Compound	Space group	Case	experimental value	Method	Mean atomic volume [Å³/atom]
monoclinic HfO2	-	uniaxial strain ∥ [100]: -1.2%	unstrained HfO2 (P21/c): volume = 11.53 Å³/atom (diffraction)	PET-MAD-S 1.6 (machine-learned potential)	11.5
In3AsSb2	P-3m1, trigonal	uniaxial strain ∥ [0001]: -1.6%	-	r2SCAN	26.3
Bi2O2Se	I4/mmm, tetragonal	uniaxial strain ∥ [100]: -1.5%	unstrained Bi2O2Se (I4/mmm): volume = 18.49 Å³/atom (diffraction)	LDA	18.0
PbCd3S3Te	R3m, rhombohedral	-	-	r2SCAN	29.5
Li4AmSb2	R-3m, rhombohedral	-	-	r2SCAN	22.2
ammonium pentaborate tetrahydrate (NH4B5O6(OH)4·2H2O)	Aea2, orthorhombic	-	volume = 9.50 Å³/atom (93 K, diffraction)	r2SCAN+rVV10	9.2
RbCuInF6	Imma, orthorhombic	-	-	r2SCAN	16.9
In3B4	P-3m1	-	-	r2SCAN	16.0
SrTaNO2	I4cm, tetragonal	-	-	PBEsol	12.9
W4Fe3	P6/mmm, hexagonal	-	-	r2SCAN	13.8
cubic ZrO2	Fm-3m	-	volume = 10.99 Å³/atom (diffraction)	PBE	11.2
ScHf2Ta4Nb8	I4/mmm, tetragonal	-	-	r2SCAN	19.0
Nb2Pt	I4/mcm	-	-	r2SCAN	17.7
Pd5TlSe	P4/mmm, tetragonal	-	-	r2SCAN	16.9
Ca3Si4P6	P21/m, monoclinic	-	-	r2SCAN	21.1
Cs3Ce3ThSe8	R-3m, rhombohedral	-	-	r2SCAN+rVV10	37.0
La3PtGa5O14	P321, trigonal	-	-	r2SCAN	13.2
hexagonal CrSi2	-	-	volume = 12.02 Å³/atom (diffraction)	PBEsol	11.6
In6AsP3Sb2	P1	-	-	r2SCAN	29.1
HfZrRh6	P4/mmm, tetragonal	-	-	BLYP	16.2
TiNi2Si6	C2/m	-	-	PBEsol	13.9
HgGeWO6	P312, trigonal	-	-	r2SCAN	12.3
AlB2P2As	Imm2, orthorhombic	biaxial ε_∥ = +0.5%, (100) plane	-	PBEsol	15.0
SnP2	Pa-3, cubic	-	-	PBEsol	20.8
Nb3CrRu4	Im-3m	-	-	PET-OMat-S (machine-learned potential)	15.5
SrPt2InSn	P4/nmm, tetragonal	-	-	r2SCAN	23.2
MgZnF4	Cmmm, orthorhombic	-	-	r2SCAN	11.2
BaPtO3	Cmcm	-	-	SevenNet-l3i5 (machine-learned potential)	14.3
NiInGe	P4/mbm	-	-	r2SCAN	16.3
La2Ni4InP3	P-4m2, tetragonal	-	-	r2SCAN	16.4
LiGdO2	P21/c, monoclinic	-	-	r2SCAN	13.6
Ta3Rh	Pm-3n	-	-	LDA	16.2